DFT results

At the r2SCAN+rVV10 level, yttrium copper oxide (YCu3O6) (R-3m) (spin-paired calculation) shows a volume of 12 Å³/atom.
At the PET-OMAD-S (machine-learned potential) level, Mo (Im-3m) (at 2.5 GPa) shows a volume of 15 Å³/atom. In experiments on Mo (Im-3m) at ambient pressure, the volume is 15.59 Å³/atom (diffraction).
At the PET-MAD-S 1.6 (machine-learned potential) level, magnesium zinc selenide (MgZnSe2) (P3m1) shows a volume of 25 Å³/atom.
At the r2SCAN+U level, praseodymium manganese oxide (Pr8Mn7O24) (P-1) shows a volume of 12 Å³/atom.
At the r2SCAN+rVV10 level, Nb2CCl2 MXene (P-3m1) shows a volume of 17 Å³/atom.
At the hybrid DFT (HSE06) level, strontium zinc oxide (I-42d) shows a volume of 14 Å³/atom. When SrZnO2 (Pnma) is measured, the volume is 13.90 Å³/atom (diffraction).
At the DFT (r2SCAN) level, Ti4Mo2CN (P-3m1) shows a volume of 13 Å³/atom.
At the DFT (r2SCAN) level, sodium hafnium ruthenium hydride (NaHfRuH6) (I-4) shows a volume of 8 Å³/atom.
According to DFT (r2SCAN), ZrTiAl4 intermetallic (R-3m) has a volume of 17 Å³/atom.
At the DFT (r2SCAN) level, V2CN (P63/mmc) shows a volume of 9 Å³/atom.
According to r2SCAN+rVV10, Cs6BiH2I (Imm2) has a volume of 42 Å³/atom.
At the r2SCAN+rVV10 level, lithium aluminate (P4_12_12) shows a volume of 10 Å³/atom. In experiments on it, the volume is 10.43 Å³/atom (345 K, diffraction).
According to DFT-LDA, Sb4PO4Cl (C2/m) has a volume of 17 Å³/atom.
According to rVV10, lithium copper germanide (Li2CuGe) (F-43m) has a volume of 14 Å³/atom.
At the PET-MAD-S 1.6 (machine-learned potential) level, Si2GeSn (R3m) (+1.5% isotropic strain within the (10-10) plane) shows a volume of 25 Å³/atom.
At the DFT (r2SCAN) level, B2 TiRu (Pm-3m) shows a volume of 14 Å³/atom. In experiments on it, the volume is 14.47 Å³/atom (diffraction).
According to DFT (PBEsol), wurtzite BP (P63mc) (at 1.5 GPa) has a volume of 11 Å³/atom. Measurements on BP (F-43m) at ambient pressure find a volume of 11.77 Å³/atom (diffraction).
At the DFT (r2SCAN) level, MgVGe (I4/mmm) shows a volume of 17 Å³/atom.
According to r2SCAN+rVV10, Sr2HgO2I2 (C2/m) has a volume of 26 Å³/atom.
At the r2SCAN+rVV10 level, cesium scandium tungsten oxide (CsScW2O8) (P-3m1) shows a volume of 19 Å³/atom.
According to DFT (PBEsol), lithium scandium niobium carbide (Li3Sc3Nb2C4) (P-3m1) has a volume of 15 Å³/atom.
According to DFT (r2SCAN), calcium thiocyanate (P-4m2) has a volume of 18 Å³/atom. Experimentally, Ca(SCN)2 (C2/c) has a volume of 17.37 Å³/atom (diffraction).
According to DFT (PBE), zinc oxide (F-43m) (+2.4% isotropic strain within the (001) plane) has a volume of 12 Å³/atom. When unstrained ZnO (P63mc) is measured, the volume is 11.90 Å³/atom (298 K, diffraction).
At the PET-MAD-S 1.6+D3(BJ) (machine-learned potential) level, Ga2SeS (P-6m2) (-2.4% uniaxial strain along [11-20]) shows a volume of 22 Å³/atom.